First-principles data

With r²SCAN+rVV10, we obtain for TeSe2 (R-3m) (remark: without LO-TO splitting) a highest phonon wavenumber at q = 0 (without LO–TO splitting) of 226 cm-1.
Calculations on YInS2 (P63/mmc) with DFT-PBEsol (remark: without LO-TO splitting) yield a highest phonon wavenumber at q = 0 (without LO–TO splitting) of 300 cm-1.
With DFT-PBEsol, we obtain for Sn3SeTe2 (No. 71) (remark: without LO-TO splitting) a highest phonon wavenumber at q = 0 (without LO–TO splitting) of 121 cm-1.
With PET-OMat-S (machine-learned potential), we obtain for Ni7Ge (No. 225) (+1.2% biaxial strain in the (001) plane) (remark: without LO-TO splitting) a highest phonon wavenumber at q = 0 (without LO–TO splitting) of 295 cm-1.
Calculations on vanadium(IV) sulfide (No. 42) with r²SCAN+rVV10 (remark: has imaginary modes; without LO-TO splitting) yield a highest phonon wavenumber at q = 0 (without LO–TO splitting) of 444 cm-1. Measurements on VS2 (P-3m1) find a highest zone-centre phonon of 390 cm⁻¹ (powder, 5 K, far-infrared absorption in a CsI pellet).
With r²SCAN+U, we obtain for GaV3O8 (No. 8) (remark: has imaginary modes; without LO-TO splitting) a highest phonon wavenumber at q = 0 (without LO–TO splitting) of 952 cm-1.
With DFT-PBEsol, we obtain for MgCdZn2Te4 (Amm2) (remark: without LO-TO splitting) a highest phonon wavenumber at q = 0 (without LO–TO splitting) of 269 cm-1.
With PET-OMAD-S (machine-learned potential), we obtain for Sn2S (P63/mmc) (remark: without LO-TO splitting) a highest phonon wavenumber at q = 0 (without LO–TO splitting) of 154 cm-1.
Calculations on AgCuAl2Te4 (No. 121) with DFT (LDA) (remark: without LO-TO splitting) yield a highest phonon wavenumber at q = 0 (without LO–TO splitting) of 343 cm-1.
Calculations on Hf2NiCu3Al2 (P3m1) with DFT-PBEsol (remark: without LO-TO splitting) yield a highest phonon wavenumber at q = 0 (without LO–TO splitting) of 341 cm-1.
Calculations on Ca3C3Se (P-6m2) with DFT (r2SCAN) (remark: without LO-TO splitting) yield a highest phonon wavenumber at q = 0 (without LO–TO splitting) of 1733 cm-1.
With DFT (r2SCAN), we obtain for CuAuS4 (No. 13) (remark: without LO-TO splitting) a highest phonon wavenumber at q = 0 (without LO–TO splitting) of 463 cm-1.
Calculations on InAlPb2 (P4/mmm) with hybrid DFT (HSE06) (remark: doubtful: it relaxed to a cell whose proportions differ from the given one's by over 8%; without LO-TO splitting) yield a highest phonon wavenumber at q = 0 (without LO–TO splitting) of 171 cm-1.
With hybrid DFT (HSE06), we obtain for Sc2Au2CuAg (No. 139) (remark: without LO-TO splitting) a highest phonon wavenumber at q = 0 (without LO–TO splitting) of 246 cm-1.
With DFT-PBEsol, we obtain for ScCoIr2B2 (No. 66) (remark: without LO-TO splitting) a highest phonon wavenumber at q = 0 (without LO–TO splitting) of 823 cm-1.
With r²SCAN+rVV10, we obtain for C10ZnMn2O10 (No. 2) (remark: without LO-TO splitting) a highest phonon wavenumber at q = 0 (without LO–TO splitting) of 2130 cm-1.
Calculations on NaLi2BiI6 (No. 146) with DFT-PBEsol (remark: without LO-TO splitting) yield a highest phonon wavenumber at q = 0 (without LO–TO splitting) of 222 cm-1.
Calculations on Pt4Zn6LiAu (No. 139) with DFT (r2SCAN) (remark: without LO-TO splitting) yield a highest phonon wavenumber at q = 0 (without LO–TO splitting) of 345 cm-1.
With DFT (r2SCAN), we obtain for LaGeS3 (No. 14) (remark: without LO-TO splitting) a highest phonon wavenumber at q = 0 (without LO–TO splitting) of 417 cm-1.
With hybrid DFT (HSE06), we obtain for Cu2TeS (No. 36) (remark: without LO-TO splitting) a highest phonon wavenumber at q = 0 (without LO–TO splitting) of 325 cm-1.
Calculations on YPt2Si2 (No. 139) with hybrid DFT (HSE06) (remark: without LO-TO splitting) yield a highest phonon wavenumber at q = 0 (without LO–TO splitting) of 441 cm-1.
Calculations on Y8Si5C (No. 82) with DFT (r2SCAN) (remark: without LO-TO splitting) yield a highest phonon wavenumber at q = 0 (without LO–TO splitting) of 362 cm-1.
With r²SCANh, we obtain for LiPbP3O9 (No. 2) (remark: without LO-TO splitting) a highest phonon wavenumber at q = 0 (without LO–TO splitting) of 1306 cm-1.
Calculations on HfZr2O6 (No. 162) with DFT-PBEsol (remark: without LO-TO splitting) yield a highest phonon wavenumber at q = 0 (without LO–TO splitting) of 728 cm-1.